crystal	space group	case	theory	remark	result	expt.
SrPdPtGa5	Imm2	-	r2SCAN	-	elastic constant C11 127 GPa; elastic constant C12 63.5 GPa; elastic constant C13 39.0 GPa; elastic constant C22 134 GPa; elastic constant C23 63.4 GPa; elastic constant C33 148 GPa	-
CuHgSeBr	Pmma	Se antisite on the Br site (SeBr), site 2e at 0.25 0 0.49	HSE06	further charges may be stable	acceptor ionization energy (0/1-) 0.59 eV; (0/1-) defect level below the bottom of the conduction band 1.23 eV	-
Ca2MgAu7	P-4m2	-	r2SCAN	-	colour parameter L* 80; CIELAB a* (+ red, − green) 1; CIE 1976 b* coordinate 10; C* 10	-
LiAsO3 (lithium metaarsenate)	C2/c	-	r2SCAN	-	V/N 11.6 A^3/atom	volume 11.80 Å³/atom (diffraction)